Simulation summary

tetragonal As2GePb [I-42d, no. 122] was studied in GGA-PBEsol, where its volume per atom equals 25.4 A^3/atom.
rhombohedral BaCuGaSr [R3m, no. 160] was studied in r2SCAN+rVV10, where its number of 4p electrons per gallium atom in filled states equals 3.2 and its EF-referenced center of mass of the occupied Ga 4p partial DOS equals -1.61 eV.
Within r2SCAN+U, monoclinic Ba2I8Np [C2/m, no. 12] is found to have a Np spin moment magnitude (with SOC) of 3.05 μB.
Within HSE, Hf3N4 [C2/m] is found to have a calculated min. direct gap of 1.93 eV, a calculated electronic band gap Eg with SOC included of 1.89 eV and a calculated min. direct gap (incl. SOC) of 1.94 eV. Measurements on Hf3N4 (I-43d) find a band gap of 1.8 eV (at an unstated temperature, by x-ray absorption and emission) and a band gap of 2.05 eV (soft X-ray absorption and emission spectroscopy).
Electrons as charge carriers in tetragonal As2CuGa3Se2 [P-4m2, no. 115] was studied in r2SCAN + SOC (remark: The undoped crystal's own electrons and holes change the coefficient by 10 μV/K or more up to 10¹⁸ per cm³ at 600 K and up to 10¹⁹ at 900 K, and the second set's often at heavier doping and lower temperature too. Those values hang on the gap, and on giving electrons and holes the same relaxation time. r2SCAN usually makes a gap too narrow. HSE06 gives these bands a gap of 0.91 eV), where its 300 K Seebeck coefficient when doped to 1e+18 carriers per cubic centimeter equals -141 μV K⁻¹, its 300 K Seebeck coefficient when doped to 1e+19 carriers per cubic centimeter equals -50 μV K⁻¹ and its 300 K Seebeck coefficient when doped to 1e+20 carriers per cubic centimeter equals -47 μV K⁻¹.
Within r²SCAN, half-Heusler HfRuSb is found to have an electrical resistivity at 300 K of 51.0 micro-ohm cm.
orthorhombic CrSiTb [Pnma, no. 62] was studied in r²SCAN (remark: 4f moments left out), where its magnetization M equals 0.00 μ_B/atom.
Hg2GeSe4 (001) on top of ZnSe (100) was studied in r2SCAN+rVV10, where its W_sep equals 0.850 J/m², its closest atomic contact across the interface equals 2.49 Å and its interfacial dipole energy equals -0.687 eV.